Simulation summary

crystal	symmetry	system	method	remark	volume [Å³/atom]	experimental value
Na₃ScCl₆	C2/m	spin-restricted	r2SCAN+rVV10	-	23.9	-
Cs₃Na₂NpCl₉	P3̄m1	-	r2SCAN+rVV10	-	30.8	-
EuReO4	Cmcm	-	r2SCAN	-	13.4	-
Cs₂MoOF₅	I4mm	(001) biaxial strain, ε = -3.6%	HSE06	-	21.5	-
Nb₅Mn₄Rh	P4/mmm	-	r2SCAN	-	14.6	-
As₂Ga₂S₃Te₃	R3m	-	r2SCAN+rVV10	-	23.3	-
Ni₂V₂O₇	C2/c	-	r2SCAN+rVV10	not the ground state	12.9	Ni2V2O7 (P21/c): volume 11.33 Å³/atom (diffraction)
Zr₄CoCu₃	Pmm2	-	r2SCAN	-	17.3	-
Cs₂CuVS₄	Fddd	-	r2SCAN+rVV10	-	28.6	-
rhombohedral BN	-	pressure: 1.5 GPa	r2SCAN+rVV10	-	8.5	BN (F-43m) at ambient pressure: volume 5.91 Å³/atom (diffraction)
GaO	Imm2	+1% axial strain in the [010] direction	PBEsol	-	15.4	-
Sr₇Al₁₂HfO₂₄Se₂	Cm	-	r2SCAN	-	17.3	-
Ag₃Zn₂Al₃	P1̄	-	r2SCAN	-	15.9	-
SrBi(BF4)F6	P21/c	-	r2SCAN	-	15.0	-
MnRhGa₂	P4/mmm	-	r2SCAN	-	13.8	-
Cu3Au-type Pt₃In	-	-	PET-OMat-S (machine-learned potential)	-	16.6	volume 15.86 Å³/atom (diffraction)
Nb₂PtSe₂S₄	C2/m	-	r2SCAN+rVV10	-	20.6	-
IrCuAl₂	Cmme	-	r2SCAN	-	13.3	-
NbTcO₄	I4₁md	-	r2SCAN	-	11.3	-
BaSr₂Au₆	P6/mmm	-	r2SCAN	-	26.5	-
RaSr₄Se₅	C2/m	-	r2SCAN+rVV10	-	32.2	-
Hf₂NbGe	P4/mmm	-	r2SCAN	-	18.9	-
RbAg2HfBr8	P-1	-	r2SCAN+rVV10	-	31.0	-
CrSO4·5H2O	P-1	-	r2SCAN+U+rVV10	-	8.6	-
MgPt₇Ge₂	I4/mmm	-	r2SCAN	-	16.0	-
MoRe3Os4	Pmm2	-	r2SCAN	-	14.4	-
Sn₂SiGe₂	Imm2	-	SOGGA11	-	26.7	-
Sc3Mo4	I4/mmm	-	r2SCAN	-	18.7	-
InAlSb₂	I4̄2d	-	r2SCAN+rVV10	-	31.7	-
NbFeSn	F4̄3m	-	r2SCAN	-	18.3	-
Y₂V₄Fe₃C₃	C2/c	-	r2SCAN	-	13.2	-
HfMoN	P4/nmm	-	r2SCAN	-	13.1	-